DFT results

formula	symmetry	system	functional	remark	VBM depth below vacuum [eV]	experiment
(001) BiCuSF2 surface	Cmcm, #63	a half-occupied layer of Cu termination above F, from the bulk band edges	r2SCAN	-	6.52	-
(011) monoclinic FeAsO4 surface	-	-	r²SCAN+U	-	7.56	-
(0001) CdSb2O6 surface	P-31m, #162	-	r2SCAN	-	7.30	-
(110) Sr5As4 surface	Cmce, #64	a half-occupied layer of Sr termination above Sr and As, from the bulk band edges	r²SCAN+rVV10	-	2.90	-
CrMoF6	R-3	(11-20) surface, ending in F over F and F, from the bulk band edges	HSE06	-	7.06	-
Ti2FeNiSb2	R3m	(10-11) surface, ending in Ni over Sb, from the bulk band edges	r2SCAN	-	4.41	-
(0001) Ho2O2S surface	P-3m1, #164	O termination above Ho, from the bulk band edges	HSE06	4f levels left out	5.95	-
Ni-diopside (CaNiSi2O6)	-	(010)-oriented surface, a half-occupied layer of O termination above Ca, from the bulk band edges	r²SCAN+U	-	7.13	-
(110) SnO2 surface	Pbcn, #60	O termination above Sn, O and O, from the bulk band edges	HSE06	-	8.69	SnO2 (rutile, P42/mnm): surface ionisation energy = 8.5 eV
(20-1) Bi2(SO4)3 surface	C2/c, #15	O termination above O and 2 O, from the bulk band edges	r2SCAN	-	8.51	-
(010) orthorhombic MgSnN2 surface	-	MgSnN2 termination above MgSnN2, pattern: 1 of 2 that end so, from the bulk band edges	HSE06	-	6.03	-
Li5AuO4	C2/m	(110) surface	r2SCAN	-	4.37	-
(102) ZnNi(CN)4 surface	P42/mcm, #132	N (out of CN) termination above C (out of CN) and CN, from the bulk band edges	r2SCAN	-	6.73	-
AgPbF6	P-1	(100) surface	r2SCAN	-	8.93	-
(100) half-Heusler DyNiBi surface	-	DyBi termination above Ni, from the bulk band edges	HSE06	4f levels left out	3.39	-
(110) LiSr4Si4N8F surface	P4nc, #104	a half-occupied layer of N termination above Si, from the bulk band edges	HSE06	-	4.64	-
In2SeS	Pmn21	(100) surface, 10.1 Å film	mBEEF	-	5.92	-
(001) BiAsN surface	Cm, #8	N termination above N, from the bulk band edges	HSE06	-	3.83	-
(100) BiInS3 surface	P21/m, #11	S termination above InS, from the bulk band edges	r²SCAN+rVV10	-	6.26	-
GeSi5	R32	(0001) surface, 12.7 Å film, hydrogen-capped	HISS	-	5.04	-
(111) C8H4N4O2Pb surface	C2221, #20	H termination above N, from the bulk band edges	r²SCAN+rVV10	-	6.73	-
(100) SnGeTe2 surface	Fdd2, #43	10.8 Å slab	LDA	-	4.84	-
(10-10) Sm3MnAlS7 surface	P63, #173	a half-occupied layer of Mn termination above 2 S, from the bulk band edges	HSE06	4f levels left out	5.49	-
(100) Zn4TeSe3 surface	P-43m, #215	a half-occupied layer of Zn termination above 2 Se, from the bulk band edges	HSE06	-	5.81	-
(001) NaH3Se2O6 surface	P21/c, #14	O termination above HSe, from the bulk band edges	HSE06	-	7.20	-
(010) Ba7In2Se6F8 surface	C2/m, #12	Ba7In2Se6F8 termination above Ba7In2Se6F8, from the bulk band edges	HSE06	-	4.70	-
(101) Ag2InGaS4 surface	I-4, #82	Ag termination above S, from the bulk band edges	HSE06	-	6.28	-
(100) Bi10O12(SeO4)3 surface	C2, #5	O termination above Bi, from the bulk band edges	r2SCAN	-	6.74	-
(11-20) HgGaSbTe surface	R3m, #160	-	r²SCAN+rVV10	-	4.91	-
(1-10) CaAg2F6 surface	P-1, #2	F termination above F, F and CaAg2, from the bulk band edges	r²SCAN+rVV10	-	7.81	-
(110) double perovskite Ba2YNbO6 surface	-	2 O termination above Ba2YNbO2, from the bulk band edges	r2SCAN	-	5.89	-
(110) LaInPo2 surface	Amm2, #38	9.7 Å slab	vdW-DF	-	3.74	-